Computed values

Formula  Space group  Method  f-ion valence in the Hubbard-I approximation  Energy cost of promoting an electron from the occupied bands into the f states within Hubbard-I [eV]
DyLu3Hg4  Im-3m  the Hubbard-I limit (on PBEsol, with multiplets scaled to measurement)  3  1.5